Within r²SCAN+D3(BJ), C8H8Br4 (space group P21/c) is found to have a lattice constant a of 6.535 Å, a lattice constant b of 12.35 Å, a lattice constant c of 8.213 Å, a density of 2.682 g/cm³, a mean distance to the nearest neighbour of 1.301 Å and a β of the conventional cell of 127.6 °. In the lab, it shows a = 6.603 Å (173 K, X-ray diffraction, on the paper's own axes).
cubic RuSe2 was studied in r2SCAN, where its lattice constant a equals 5.977 Å. Experimentally, it has a = 5.93 Å (C2 (pyrite type), diffraction).